Computed values

## K2BiHCl6 in P1
r²SCAN+rVV10 results
quadrupole coupling size (H): 0.049 MHz
highest NQR line (H): 0.037 MHz

## fcc Al
r²SCAN+rVV10 results
volume: 16 Å³/atom
expt.: volume 16.41 Å³/atom (diffraction)